Computed values

Crystal & Symmetry & Case & Theory & Remark & Result & measured \\
\hline
BaZn2Ge2 & I4/mmm & - & r²SCAN & - & real part ε$_{1}$ of the complex permittivity for 633 nm light -4.1; imaginary relative permittivity (2nk) at 633 nm 12 & - \\
thorium oxide selenide & No. 129 & substitutional F impurity at the Se site, in the growth that favours it most & r²SCAN with HSE06 band edges & - & energy of formation for net charge +1 with the electron chemical potential at the VBM -1.40 eV; energy of formation for net charge 0 with the electron chemical potential at the VBM 0.20 eV & - \\
Y$_{3}$RuZn$_{2}$ & No. 123 & - & r²SCAN & - & real part ε$_{1}$ of the complex permittivity for 633 nm light 3.7; imaginary relative permittivity (2nk) at 633 nm 20 & - \\
Ca2La2CuTi3O12 & P4/mmm & - & r²SCAN+U & - & mean net atomic charge of Ca from Bader analysis 1.62 e; mean net atomic charge of La from Bader analysis 2.17 e; mean net atomic charge of Cu from Bader analysis 1.16 e; mean net atomic charge of Ti from Bader analysis 2.35 e; mean net atomic charge of O from Bader analysis -1.32 e & - \\
KZn4Sb3O12 & R3 & holes & r²SCAN+SOC & The holes are so heavy that they may hop rather than move in bands, which the calculation assumes & maximum S²σ/τ at room temperature 12 ×10¹⁰ W/(m K² s); maximum S²σ/τ at 600 K 14 ×10¹⁰ W/(m K² s); maximum S²σ/τ at 900 K 13 ×10¹⁰ W/(m K² s) & - \\
Sr5As2OSe & Cmc21 & - & r²SCAN+rVV10 & - & K/G 1.88; compressional wave velocity 3.96 km s⁻¹; transverse speed of sound 2.21 km s⁻¹; average sound speed v$_{avg}$ 2.46 km s⁻¹; Debye temperature T$_{D}$ 240 K; κ$_{min}$ 0.50 W/mK & - \\
Fe$_{4}$Al$_{3}$Ge & No. 47 & - & r²SCAN+DMFT at 600 K with a fixed double counting & - & DMFT magnetic-ion character of the band-edge states (lesser of the two edge values, 0 if there is no gap or a broad band defines it) 0.00 % & - \\
RhSn$_{2}$ & No. 140 & - & r²SCAN & - & ΔH$_{f}$ -0.36 eV per atom & - \\
SrCaBi$_{4}$ & No. 6 & - & r²SCAN+rVV10 & - & average Bader volume of Sr 20.4 Å³; average Bader volume of Ca 15.5 Å³; average Bader volume of Bi 39.0 Å³ & - \\
orthorhombic barium silicide & - & - & r²SCAN & - & G-modulus 20.6 GPa; elastic modulus 51.4 GPa; Poisson ratio (ν) 0.25; calculated density 3.63 g/cm3; bulk modulus 33.7 GPa; universal anisotropy 0.20 & density 3.68 g/cm³ (orthorhombic BaSi2 type), bulk modulus 27.94 GPa (powder, high-pressure X-ray diffraction) \\
CaCu$_{6}$As$_{2}$ & No. 123 & - & r²SCAN & metallic, and in good metals electrons carry most of the heat & K/G 3.54; compressional wave velocity 4.06 km s⁻¹; transverse speed of sound 1.84 km s⁻¹; average sound speed v$_{avg}$ 2.07 km s⁻¹; Debye temperature T$_{D}$ 249 K; κ$_{min}$ 0.70 W/mK & - \\
Zr$_{5}$Ru & No. 12 & (100) slab, 20.5 Å film & PET-OMat-S (machine-learned potential) & - & γ$_{surf}$ 1.39 J/m2 & - \\
P_Si at the Er$_{3}$Si$_{5}$(0001)/Si(111) interface & - & 1.3×10¹⁴ per cm² & HSE06 & a lone dopant may differ; an idealized interface; the same calculation in r2SCAN failed its lab check & solute segregation energy ΔE$_{seg}$ referenced to a bulk-like site in Si -0.86 eV; interfacial segregation energy relative to bulk Er$_{3}$Si$_{5}$ 0.03 eV; E(impurity in Er$_{3}$Si$_{5}$) − E(impurity in Si) -0.89 eV & - \\
Li$_{3}$Mn$_{4}$PaO$_{12}$ & No. 204 & - & r²SCAN+U & - & energy above hull (E$_{hull}$) 91 meV per atom; calculated density 5.87 g/cm3; DFT+SOC formation energy -2.304 eV per atom & - \\
Cu3NbSe2S2 & Cmm2 & Co on Nb's site, in the growth that favours it most & r²SCAN with HSE06 band edges & - & ΔH$_{f}$ (E$_{F}$ = E$_{VBM}$ + E$_{g}$/2) 0.77 eV & - \\
Zr$_{2}$Pt$_{4}$AlSi$_{3}$ & No. 115 & - & r²SCAN & - & free-carrier plasma energy without interband screening 2.65 eV; lowest of the three principal unscreened plasma energies 2.60 eV; position of the lowest plasmon resonance 19.76 eV; percentage of solar radiation absorbed by an opaque slab 49 %; daylight transmission at 10 nm thickness 23 %; energy width ΔE of the hyperbolic window 0.00 eV & - \\
Cs$_{3}$Ag$_{3}$Bi$_{2}$ & No. 166 & - & r²SCAN+rVV10 & - & energy above hull (E$_{hull}$) 15 meV per atom; cohesion energy 2.45 eV per atom; calculated density 6.34 g/cm3; DFT+SOC formation energy -0.320 eV per atom & - \\
Sc5Bi4Te & I4/m & - & r²SCAN & - & a-axis resistivity at room temperature 24 μΩ cm; c-axis resistivity at room temperature 25 μΩ cm & - \\
Zr$_{6}$GaSn & No. 200 & - & r²SCAN & - & imaginary part of the interband dielectric function at 3 eV 12; imaginary part of the interband dielectric function at 5 eV 8.2 & - \\
Ti$_{2}$Nb$_{6}$Mo & No. 2 & - & r²SCAN & - & d$_{NN}$(Nb–Mo) 2.75 Å; shortest Nb–Nb distance 2.76 Å; d$_{NN}$(Ti–Nb) 2.81 Å & - \\
TiAu$_{4}$ & No. 87 & -0.75% uniaxial strain along [100] & HSE06 & - & N(E) within ~0.2 eV of E$_{F}$ 0.356 states/eV per atom; E$_{strained}$ − E$_{unstrained}$ 0.297 meV per atom; axial stress under uniaxial loading (tensile positive) -0.525 GPa & - \\
InGa$_{7}$PSb$_{7}$ & No. 8 & neutral missing Sb atom (site 3 of 7), 32-atom cell & r²SCAN & - & average displacement of first-nearest-neighbor atoms away from the defect site -0.261 Å; greatest distance moved by any host atom 0.811 Å & - \\
B1 yttrium monobismuthide & - & - & r²SCAN & - & ΔH$_{f}$ -1.13 eV per atom & formation enthalpy -44 kcal/mol (NaCl type) \\
monolayer gallium selenide stacked on monolayer Mo$_{0.25}$W$_{0.75}$Se$_{2}$ & - & - & r²SCAN+rVV10 with HSE06 band edges & - & E$_{c}$(top layer) - E$_{c}$(bottom layer) 0.238 eV & - \\
Ba$_{2}$CaPbSe$_{4}$ & No. 10 & - & optPBE-vdW & - & lowest zone-center optical phonon frequency (negative if imaginary) 44.82 cm^-1 & - \\
Y8AuSb3Te4 & R-3m & - & r²SCAN+rVV10 & - & V$_{zz}$ at the Sb nucleus 1.72 ×10²¹ V/m²; absolute value of eQV_zz/h at the antimony nucleus 22.6 MHz; max. NQR freq. (Sb) 6.76 MHz & - \\
MgFe$_{2}$O$_{5}$ & No. 63 & - & r²SCAN & - & Weiss constant θ -908 K & - \\
Ba$_{4}$Zn & No. 139 & - & PET-OMAD-S (machine-learned potential) & - & lowest zone-center optical phonon frequency (negative if imaginary) 30.95 cm^-1 & - \\
zirconium monosilicide/InGaP$_{2}$(110) contact & - & - & r²SCAN & - & interface energy per unit area 0.39 J/m2 & - \\
Hf3O3N2 & Cm & Mn on Hf's site, site 2a at 0.73 0 0.88 & r²SCAN with HSE06 band edges & - & free-to-bound emission linewidth at room temperature (hole capture in charge state -2) 0.61 eV & - \\
amorphous Sb36Ga22Te42 & - & - & r²SCAN with HSE06's shift & a learned potential made the glass; this method failed a lab check: Tauc gap, between like materials & calculated Tauc-plot optical bandgap 0.621 eV & - \\
Ba2SrCaSb2O & Immm & electrons & HSE06+SOC & - & Seebeck coefficient S at T = 600 K and doping concentration 1e+18 cm⁻³ -417 μV K⁻¹; Seebeck coefficient S at T = 600 K and doping concentration 1e+19 cm⁻³ -227 μV K⁻¹; Seebeck coefficient S at T = 600 K and doping concentration 1e+20 cm⁻³ -82 μV K⁻¹ & - \\